r2SCAN predicts that InSn$_{2}$Y in I4/mmm has a hyperbolic bandwidth of 0.00 eV and an avg. Im ε$_{inter}$ for λ from 800 to 2500 nm of 51. HSE06 gives CaNbO$_{4}$ in P$\bar{1}$ a calculated bandgap energy of 4.8 eV. r2SCAN predicts that GeO$_{5}$Pb$_{3}$ in P2$_{1}$ has a powder d$_{eff}$ of 1.43 pm/V, a max. d$_{SHG}$ (all polarizations parallel) of 2.70 pm/V and a Miller's rule coefficient Δ of 0.022 pm/V. r2SCAN predicts that FeRbS$_{4}$U$_{2}$ in Cmcm has a nearest-neighbour bond length d(Fe–S) of 2.32 angstrom, a nearest-neighbour bond length d(U–S) of 2.76 angstrom and a nearest-neighbour bond length d(Rb–S) of 3.20 angstrom. r2SCAN gives yttrium fluorocarbonate in P$\bar{6}$2m a largest electronic linear electro-optic coefficient r^el of 0.27 pm/V. r2SCAN+rVV10 predicts that Hf$_{2}$MnRb$_{2}$Se$_{6}$ in C2/m has a zz component of the Rb electric-field-gradient tensor in its principal axis system of -6.10 ×10²¹ V/m², an EFG asymmetry parameter η at the Rb site of 0.09, a magnitude of C$_{Q}$(Rb) of 19.7 MHz, a highest-frequency Rb NQR line of 9.86 MHz, a zz component of the Mn electric-field-gradient tensor in its principal axis system of 0.37 ×10²¹ V/m² and an EFG asymmetry parameter η at the Mn site of 0.17. r2SCAN+U predicts that Bi$_{4}$CoFe$_{3}$O$_{12}$ in P1 has a 300 K effective density of valence-band states N$_{V}$ of 2.4e+20 per cm³, a separation of the two highest valence bands in the VBM spin channel of 0.06 eV and a depth of the opposite-spin valence-band top below the VBM of 0.07 eV. r2SCAN+rVV10 predicts that Cs$_{6}$P$_{4}$V in P6$_{3}$mc has an average QTAIM charge of Cs of 0.70 e, an average QTAIM charge of V of 1.29 e and an average QTAIM charge of P of -1.37 e. r2SCAN predicts that the 193Ir Mössbauer spectrum of Sc3IrPd2 in Cmmm has a δ$_{IS}$ (Ir, rel. to Ir metal) of 1.89 mm/s. r2SCAN gives Al$_{3}$NNb$_{3}$ in Fd$\bar{3}$m an unscreened Drude plasma energy of 2.73 eV, a first (lowest) plasmon energy of 18.87 eV, a solar absorptivity of the opaque material of 46 %, a visible transmittance T$_{vis}$ at a film thickness of 10 nm of 19 % and an avg. Im ε$_{inter}$ for λ from 800 to 2500 nm of 25. PBEsol predicts that LaSc$_2$NC$_2$ in P-3m1 has a minimum optical phonon frequency ω$_{min}$ at the Γ point (imaginary modes negative) of 114.2 cm-1. HSE06 gives Li$_{2}$NaNp$_{3}$Se$_{6}$ in C2/m a calculated minimum direct band gap of 1.47 eV. r2SCAN gives NiPd$_{3}$Sc$_{4}$ in P4/mmm an unscreened Drude plasma energy of 6.26 eV, a lowest principal unscreened plasma frequency of 6.02 eV, a first (lowest) plasmon energy of 11.11 eV, a −Re(ε)/Im(ε) at a wavelength of 633 nm of 0.53, a solar absorptivity of the opaque material of 38 % and a visible transmittance T$_{vis}$ at a film thickness of 10 nm of 54 %. HSE06 + SOC predicts that AgCuIn$_{2}$Se$_{4}$ in I$\bar{4}$2m has a hole effective mass along the heaviest direction of 0.87 m_0, a valence band DOS mass of 0.63 m_0 and a 300 K effective density of valence-band states N$_{V}$ of 1.2e+19 per cm³. r2SCAN+U predicts that CoCsF$_{4}$ in P$\bar{1}$ has a V/N of 18 Å³ per atom. As measured, CoCsF4 (I-4c2) has a volume of 16.57 Å³/atom (diffraction). r2SCAN+rVV10 gives Pu$_{2}$SbTe in P4/mmm a CIE L* of 65, an a* of -1, a b* coordinate in CIELAB colour space of 6 and a chroma C* of 6. HSE06 + SOC predicts that Ag$_{2}$BaGeS$_{3}$Se in Cm has an intrinsic Seebeck coefficient at 900 K with DOS scattering of -692 μV K⁻¹. r2SCAN predicts that BaCa$_{2}$Ga$_{2}$ in I4/mmm has a ΔE$_{f}$ of -0.4 eV per atom. r2SCAN+rVV10 gives C$_{4}$H$_{11}$NO$_{6}$P$_{2}$ in P$\bar{1}$ a zz component of the N electric-field-gradient tensor in its principal axis system of 3.33 ×10²¹ V/m², an EFG asymmetry parameter η at the N site of 0.77, a magnitude of C$_{Q}$(N) of 1.65 MHz and a highest-frequency N NQR line of 1.55 MHz. r2SCAN gives N on O's site next to Na on Zn's site in wurtzite ZnO in P63mc a (2+/-) defect level above the top of the valence band of 0.04 eV. r2SCAN predicts that Nb$_{5}$Se$_{8}$Sn in C2/m has a bulk elastic modulus of 72 GPa. r2SCAN+rVV10 with HSE06 band edges predicts that a substitutional Si impurity at the P site ($\mathrm{Si_{P}}$) in cubic indium phosphide in F$\bar{4}$3m (growth conditions giving the lowest defect formation energy) has a defect formation energy with E$_{F}$ halfway between the VBM and CBM of 1.07 eV. r2SCAN predicts that ordered Cs$_{0.5}$K$_{0.5}$HS in Pm has an electron effective mass m* of 0.41 m_0. r2SCAN gives SbTi$_{5}$ in Cmmm a bulk elastic modulus of 110 GPa. r2SCAN gives AlCSc$_{2}$Zr in P4/mmm a nearest-neighbour bond length d(Sc–C) of 2.24 angstrom, a nearest-neighbour bond length d(Zr–C) of 2.28 angstrom and a nearest-neighbour bond length d(Zr–Al) of 3.16 angstrom. r2SCAN+rVV10 gives Ag$_{2}$Cl$_{6}$MgSr in R3 a ΔE$_{hull}$ of 53 meV atom⁻¹, a cohesive energy per atom of 3.56 eV per atom and a density of 3.66 g/cc. r2SCAN predicts that a neutral Y vacancy defect ($\mathrm{v_{Y}}$) in yttrium scandate in Ibca (8d site (0.25, 0.03, 0), Y-rich conditions) has an unrelaxed E$_{form}$ of 15.15 eV and a change in net magnetic moment of 1 μ_B. r2SCAN predicts that AcGa$_{2}$Ni in Cmmm has a CIE L* of 74, an a* of 2, a b* coordinate in CIELAB colour space of 5 and a chroma C* of 5. HSE06+D3(BJ) gives ZrS2 in R-3m a calculated minimum vertical band gap of 2.476 eV. r2SCAN gives Au$_{4}$Ba$_{3}$Pd$_{2}$ in C2/m a stiffness coefficient c$_{11}$ of 75.4 GPa, a stiffness coefficient c$_{12}$ of 50.0 GPa, a stiffness coefficient c$_{13}$ of 34.8 GPa, a stiffness coefficient c$_{22}$ of 96.9 GPa, a stiffness coefficient c$_{23}$ of 51.1 GPa and a stiffness coefficient c$_{33}$ of 77.6 GPa. r2SCAN+rVV10 predicts that Al$_{2}$Se$_{3}$TeZn in P1 (temp. 600 K) has a κ$_{lat}$ (a axis) of 3.7 W/m·K, a κ$_{lat}$ (b axis) of 3.7 W/m·K and a c-axis lattice thermal conductivity of 4.4 W/m·K. r2SCAN+rVV10 shifted to the HSE06 gap predicts that Pa$_{2}$S$_{6}$Sr in P$\bar{3}$1m has a direct absorption onset at α = 1 μm⁻¹ of 3.04 eV, a calculated offset of the absorption onset above the band gap of 0.12 eV, a direct absorption onset at α = 10 μm⁻¹ of 3.16 eV, an α$_{dir}$(589 nm) of 0.00 per μm and a theoretical maximum power conversion efficiency of a 0.5 μm thick solar cell from direct absorption of 4.2 %.